First-principles data

Compound  Symmetry  System  Method  Result  experiment
BeCdPb2As4  I-4, no. 82  [110] axis strained by -3.6%, remaining dimensions unchanged  DFT (r2SCAN)  ⟨dNN⟩ 2.403 Å; minimum first-shell distance around Cd 2.604 Å; largest Cd–ligand distance in the first coordination shell 2.607 Å  -
Tl2CdSnSe4  I-42m  -  r2SCAN+rVV10  length of lattice vector a 8.045 Å; unit-cell parameter c 6.885 Å  a = 8.049, c = 6.857 Å (polycrystal, powder X-ray diffraction)
V4W3Mo4  C2/m, no. 12  -  DFT (r2SCAN)  DOS at EF with SOC 0.52 per eV per atom  -
PdS2  Pnnm, no. 58  -  DFT (r2SCAN)  wavelength at the reflectance minimum 520 nm; R at the reflectance dip 28 %  -
SrMg2F6  P-31m, no. 162  -  DFT (r2SCAN)  static dielectric constant κ 6  -
Ca2In2S5  P-3m1, no. 164  -  r2SCAN+rVV10  √⟨u_c²⟩ of Ca at 298 K 0.111 Å; rms vibrational amplitude of calcium in a direction perpendicular to c at 298 K 0.101 Å; √⟨u_c²⟩ of In at 298 K 0.117 Å; rms vibrational amplitude of indium in a direction perpendicular to c at 298 K 0.110 Å; √⟨u_c²⟩ of S at 298 K 0.112 Å; rms vibrational amplitude of sulfur in a direction perpendicular to c at 298 K 0.108 Å  -
CuInTeS  Cc, no. 9  -  r2SCAN+rVV10  minimum copper–sulfur bond distance d_min 2.28 Å; minimum indium–sulfur bond distance d_min 2.51 Å; minimum copper–tellurium bond distance d_min 2.59 Å  -
Au2InGaO6  C2/c, no. 15  -  DFT (r2SCAN)  rms displacement of Ga along the a axis at 298 K 0.066 Å; root mean square displacement (RMSD) of Ga along the crystallographic b axis at 298 K 0.066 Å; √⟨u_c²⟩ of Ga at 298 K 0.078 Å; rms displacement of O along the a axis at 298 K 0.073 Å; root mean square displacement (RMSD) of O along the crystallographic b axis at 298 K 0.085 Å; √⟨u_c²⟩ of O at 298 K 0.105 Å  -